Compound; Space group; Case; observed; Functional; Remark; Result
TaNb2Ga; P4/mmm; -; -; DFT-r2SCAN; -; Fermi-level density of states 0.42 per eV per atom
Bi2FeGaO6; Cm; -; -; r2SCAN+U; -; "average Bi Bader charge 1.94 e; average Fe Bader charge 1.86 e; average Ga Bader charge 1.96 e; average O Bader charge -1.28 e"
amorphous Hf2Si2O5N2; -; F on N's site, mean over sites; -; DFT-HSE06; "this method missed its lab check in oxides; a learned potential made the glass; only 2 of 6 sites gave a value"; "vertical charge transition level above the VBM, charge +1 to 0 3.15 eV; energy separation from the vertical +1 → 0 level up to the conduction band edge 1.09 eV"
Mo2Ir3Co3; P-6m2; point defect W(Mo) (site 1 of 2), 1 of 6 replaced; -; r2SCAN+rVV10; -; "DOS within ~0.4 eV of E_F 0.584 states/eV per atom; spin polarisation in the vicinity of the Fermi level -8.59 %; net spin magnetic moment per cell 10.77 Bohr magnetons; maximum atom-resolved spin moment 1.450 Bohr magnetons"
SrCaSi; Pnma; Cr on Ca's site; -; r2SCAN with HSE06 band edges; -; "number of unpaired electrons (q = +2) 2; number of unpaired electrons (q = +1) 3; number of unpaired electrons (q = 0) 4; number of unpaired electrons (q = -1) 5"
Cs3Pu2Cl8; P-1; -; -; r2SCAN+U; -; formation energy -2.35 eV per atom
antifluorite Rb2S; Fm-3m; -; -; DFT-r2SCAN; -; theoretical smallest direct gap 2.68 eV
Zn4BeS5; I-4; -; -; DFT-HSE06; -; net spin moment 0.00 μB per atom
CdBeTe2; Pmc2_1; -; -; DFT-HSE06; -; "theoretical smallest direct gap 2.46 eV; theoretical band gap including spin-orbit coupling 2.09 eV; theoretical smallest direct gap including spin–orbit coupling (SOC) 2.23 eV"
LiAlGeSe4; I-4; -; -; r2SCAN+rVV10; -; "Fröhlich α_e 0.71; electron Fröhlich polaron binding energy E_pol 26.8 meV; Fröhlich polaron mass for electrons 0.585 m_0; static dielectric constant used in the polaron calculation 8.2"
HfP2S6; R3; T = 300 K; -; r2SCAN+rVV10; -; "lattice thermal conductivity along the a axis within a single 100 nm grain 4.0 W/m-K; b-axis κ_ph within one 100 nm crystallite 4.0 W/m-K; lattice thermal conductivity along the c axis within a single 100 nm grain 0.78 W/m-K"
AgBi2Se3Cl; P21/m; -; -; r2SCAN+rVV10; -; "average Ag Bader charge 0.40 e; average Bi Bader charge 1.21 e; average Se Bader charge -0.71 e; average Cl Bader charge -0.71 e"
CdO (cadmium(II) oxide); P6_3mc; electrons in the conduction band; -; HSE06 + SOC; -; "Seebeck coefficient S at T = 900 K and doping concentration 1e+18 cm⁻³ -408 μV K⁻¹; Seebeck coefficient S at T = 900 K and doping concentration 1e+19 cm⁻³ -222 μV K⁻¹; Seebeck coefficient S at T = 900 K and doping concentration 1e+20 cm⁻³ -84 μV K⁻¹"
Hg2Cd2ZnTe5; I-4m2; point defect V(Te)^0, Wyckoff position 2c at (0, 0.5, 0.25), Te-rich limit; -; r2SCAN+rVV10; ends as Hg on Te's site beside a vacancy of Hg; "unrelaxed formation energy E_f 2.71 eV; net moment change 0.0 Bohr magnetons"
hilgardite-1A (Ca2B5O9Cl·H2O); P1; electrons; -; HSE06 + SOC; -; "Seebeck coefficient S at T = 600 K and doping concentration 1e+18 cm⁻³ -512 μV K⁻¹; Seebeck coefficient S at T = 600 K and doping concentration 1e+19 cm⁻³ -316 μV K⁻¹; Seebeck coefficient S at T = 600 K and doping concentration 1e+20 cm⁻³ -137 μV K⁻¹"
PtGe2(010) [Pnnm]/Zn3P2(001) [P4_2/nmc] stack; -; -; -; r2SCAN+rVV10; -; "shortest nearest-neighbour distance across the interface 2.37 angstrom; interface dipole barrier 0.42 eV"
CsRb3Tl2In2Te4; Pm; -; -; r2SCAN+SOC; -; formation energy -0.74 eV per atom
α-Ga2O3; R-3c; +4.5% uniaxial strain along [1-100], other dimensions held; "Ga2O3 (R-3c): refractive index = 2.01 (film, 269 nm, at 633 nm, spectroscopic ellipsometry); unstrained Ga2O3 (α, corundum, R-3c): electronic permittivity = 3.69"; DFT-PBEsol; -; "softest optical mode frequency at q = 0 (negative if unstable) 135.5 1/cm; mean high-frequency relative permittivity 4.665; orientationally averaged refractive index in the long-wavelength limit 2.160"
SnReS4; Cm; -; -; DFT-HSE06; -; DOS within ~0.2 eV of E_F 0.112 states/eV per atom
Heusler Ru2TiAl; Fm-3m; -; -; DFT-r2SCAN; -; "average Ru Bader charge -1.67 e; average Ti Bader charge 1.47 e; average Al Bader charge 1.86 e"
AgRhF4; C2/c; -; -; DFT-r2SCAN; -; "shear elastic modulus 13.0 GPa; elastic modulus 35.2 GPa; Poisson's ratio 0.36; density ρ 5.53 g/cm3; bulk modulus under hydrostatic loading 33.2 GPa; A^U 3.3"
V3S4 (trivanadium tetrasulfide); C2/m; (010)-oriented surface, film thickness 7.9 Å; -; DFT-r2SCAN; "not the ground state; doubtful"; WF 5.09 eV
Ca6ZnIn; I4/mmm; -; -; DFT-r2SCAN; -; "EFG V_zz (Zn) -1.48 ×10²¹ V/m²; Zn quadrupolar asymmetry parameter η_Q 0.00; magnitude of e²qQ/h at the Zn site 4.37 MHz; highest zero-field quadrupole resonance frequency of the Zn nuclei 1.31 MHz; EFG V_zz (In) 2.64 ×10²¹ V/m²; In quadrupolar asymmetry parameter η_Q 0.00"
LaPt2Sn; R-3m; -; -; DFT-r2SCAN; -; atomic volume 22.7 A^3/atom